We ran MACE-MPA-0 (machine-learned potential) on CuPtTi4 (Cmmm) and found that its maximum zone-centre vibrational frequency of the computational cell is 316.6 cm⁻¹. When holes in MgTiIrGa (F-43m) is calculated with HSE06 with spin–orbit coupling, the 300 K Seebeck coefficient when doped to 1e+18 carriers per cubic centimeter is 582 μV K⁻¹, the 300 K Seebeck coefficient when doped to 1e+19 carriers per cubic centimeter is 385 μV K⁻¹, the 300 K Seebeck coefficient when doped to 1e+20 carriers per cubic centimeter is 198 μV K⁻¹ and the 300 K Seebeck coefficient when doped to 1e+21 carriers per cubic centimeter is 85 μV K⁻¹. We ran Boltzmann equation in r²SCAN+U on Cu2Y2O5 (Pnma) (remark: without scattering by spins) and found that its lattice thermal conductivity anisotropy κ_max/κ_min at 300 K (r2SCAN+U, BTE) is 1.03, its lattice thermal conductivity along the least conductive direction at 300 K (BTE, r2SCAN+U) is 6.42 W/m·K and its isotropically averaged lattice contribution to the thermal conductivity at 300 K (DFT+U, r2SCAN functional) is 6.50 W/m·K. We ran DFT (LDA) on TiWS2Se2 (P-3m1) (+1% biaxial strain in the (0001) plane, other dimensions held) and found that its calculated Eg is 0.00 eV. When TaScSi2O8 (I-4m2) is calculated with DFT (r2SCAN) (remark: without LO-TO splitting), the ω_max(Γ) is 1048 cm⁻¹. We ran hybrid DFT (HSE06) on the Sc-Sr pair (Sc_Hf–Sr_Hf) in ZrHfO4 (Pc) (ordered alloy structure) (remark: the host may rearrange around Sc_Hf–Sr_Hf(+2); another spin is within 0.1 eV) and found that its defect magnetic moment μ in the q = +2 state is 1 Bohr magnetons. When Ga2TeSe2 (I4_1md) is calculated with r²SCAN and r²SCAN+rVV10 (remark: signs depend on the cell's orientation), the r33^el is -1.61 pm/V, the r13^el is 0.35 pm/V and the r51^el is 0.38 pm/V. When VAu2CuTe4 (P-42m) is calculated with DFT (r2SCAN), the compression modulus is 31 GPa. We ran r²SCAN+rVV10 on Cs3Tl2NpBr9 (P-3m1) and found that its hole effective mass in the ab plane is 0.74 m₀ and its c-axis hole effective mass is 1.2 m₀. When Zn8Y (I4/mmm) is calculated with DFT (r2SCAN), the yttrium 4d density of states at the Fermi energy per eV per yttrium atom is 0.78 and the zinc 3d density of states at the Fermi energy per eV per zinc atom is 0.007. When HgTl4Cl6 (P4/mnc) is calculated with r²SCAN+rVV10, the ΔE_hull is 0.0 meV/atom, the energy of cohesion is 2.77 eV/atom, the calculated density is 6.69 g/cm3 and the heat of formation with spin-orbit effects included is -1.064 eV/atom. When Ti36N43H (R3) (no spin) is calculated with DFT (r2SCAN), the E_form is -1.76 eV/atom. We ran hybrid DFT (HSE06) on a neutral As-on-Sb antisite defect (As_Sb) (site 1 of 4) in Ga8AsSb7 (Amm2) (32-atom supercell) and found that its calculated width of the largest electronic gap close to EF is 0.547 eV and its calculated E_LUMO − E_HOMO is 0.547 eV. When scheelite SrWO4 (I41/a) (+1.5% uniaxial strain along [110], other dimensions held) is calculated with DFT (r2SCAN), the lowest zone-centre optic mode frequency (negative when imaginary) is 76.50 cm⁻¹, the mean electronic dielectric constant ε∞ is 3.312 and the direction-averaged n(0) is 1.820. When unstrained SrWO4 (scheelite, I41/a) is measured, the refractive index is 1.9157 (single crystal, at 435.8 nm, along c, minimum deviation prism). When conduction-band electrons in Rb2GeS3 (C2/m) is calculated with HSE06 with spin–orbit coupling, the 900 K Seebeck coefficient when doped to 1e+18 carriers per cubic centimeter is -661 μV K⁻¹, the 900 K Seebeck coefficient when doped to 1e+19 carriers per cubic centimeter is -463 μV K⁻¹, the 900 K Seebeck coefficient when doped to 1e+20 carriers per cubic centimeter is -268 μV K⁻¹ and the 900 K Seebeck coefficient when doped to 1e+21 carriers per cubic centimeter is -90 μV K⁻¹. When Ti2SnO6 (P42/mnm) is calculated with r²SCAN+rVV10, the net spin moment is 0.00 μB/atom. We ran HSE06 with spin–orbit coupling on hole carriers in TaGaO4 (C2/m) and found that its 900 K Seebeck coefficient when doped to 1e+18 carriers per cubic centimeter is 844 μV K⁻¹, its 900 K Seebeck coefficient when doped to 1e+19 carriers per cubic centimeter is 646 μV K⁻¹, its 900 K Seebeck coefficient when doped to 1e+20 carriers per cubic centimeter is 448 μV K⁻¹ and its 900 K Seebeck coefficient when doped to 1e+21 carriers per cubic centimeter is 250 μV K⁻¹. We ran DFT (r2SCAN) on AgCuCl2 (P-4m2) and found that its lowest zone-centre optic mode frequency (negative when imaginary) is -31.08 cm⁻¹. We ran DFT (r2SCAN) on t-Te and found that its atomic volume is 36.2 Å³/atom. Experiment gives it a volume of 33.99 Å³/atom (diffraction). When GaNi2BiO6 (R3) is calculated with DFT (PBEsol), the atomic volume is 10.4 Å³/atom. When Zn4RhBa (Pmma) is calculated with DFT (r2SCAN), the atomic volume is 20.5 Å³/atom. We ran DFT (r2SCAN) on PtHfY (P4/nmm) and found that its avg. Bader vol. (Y) is 18.4 Å3, its avg. Bader vol. (Hf) is 15.4 Å3 and its avg. Bader vol. (Pt) is 37.6 Å3. We ran DFT (r2SCAN) on Sr2NF (Fd-3m) and found that its atomic volume is 18.8 Å³/atom. We ran hybrid DFT (HSE06) on the InIr2Hf (100) surface (I4/mmm) (6.4 Å thick) (remark: doubtful: it includes the strain energy of another functional's geometry) and found that its surface formation energy is 2.26 J m-2. When an O self-interstitial (O_i) in zeta-Nb2O5 is calculated with r²SCAN with HSE06 band edges, the zero-phonon line (ZPL) for electron capture at q = +1 is 2.22 eV, the relaxation energy for electron capture in charge state +1 is 1.16 eV, the Eem (radiative e⁻ capture, initial charge +1) is 1.06 eV and the PL band width W(300 K) for electron capture by the +1 state is 0.67 eV. We ran DFT (r2SCAN) on SnAl4O7 (Pmn2_1) (at T = 300 K) and found that its phonon frequency below which 50% of the heat is carried is 51 cm⁻¹ and its phonon frequency below which 90% of the heat is carried is 282 cm⁻¹. When PbSCNCl (Pnma) is calculated with DFT (r2SCAN), the C44 is 16.8 GPa, the C55 is 12.8 GPa and the C66 is 16.9 GPa. We ran DFT (r2SCAN) on BaSrAuBi (F-43m) and found that its electron effective mass m* is 0.15 m₀. When Sc2Te (I4/mmm) is calculated with DFT (LDA), the mean density of states in a window of roughly ±0.2 eV centred on EF is 0.896 states/eV per atom. We ran DFT (r2SCAN) on BiBO3 (P2_1/c) and found that its single-axis rms displacement u_rms (Bi, 298 K) is 0.086 Å, its single-axis rms displacement u_rms (B, 298 K) is 0.091 Å and its single-axis rms displacement u_rms (O, 298 K) is 0.113 Å. We ran DFT (PBEsol) on BeO (P4_2/mnm) (+2% [110] uniaxial strain) (remark: without LO-TO splitting) and found that its ω_max(Γ) is 964 cm⁻¹. Experimentally, unstrained BeO (bromellite, P63mc) has a highest zone-centre phonon of 1097 cm⁻¹ (Raman). When the 119Sn Mössbauer parameters of Sn2Sr3 (P4/mbm) is calculated with DFT (r2SCAN), the δ(Sn) relative to CaSnO3 or SnO2 is 1.98 mm/s.